Simulation summary

compound & space group & observed & functional & atomic volume [Å³ per atom] \\
\hline
Zn$_{3}$NiHf$_{2}$ & Pmm2 & - & r2SCAN & 15.9 \\
Ga$_{2}$Hf & Cmmm & Ga2Hf (I41/amd): volume = 17.36 Å³/atom (diffraction) & r2SCAN & 17.2 \\
WFr$_{3}$F$_{7}$ & P4/mbm & - & r2SCAN+U & 22.3 \\
Bi$_{6}$O$_{5}$F$_{8}$ & P1 & - & r2SCAN & 14.9 \\
B2AsN & P-4m2 & - & HSE06 & 9.4 \\
B1 MgSe & - & - & r2SCAN & 20.5 \\
RhZrSi & Pnma & - & r2SCAN & 16.0 \\
Sc$_{3}$La & P$\bar{6}$m2 & - & HSE06 & 28.1 \\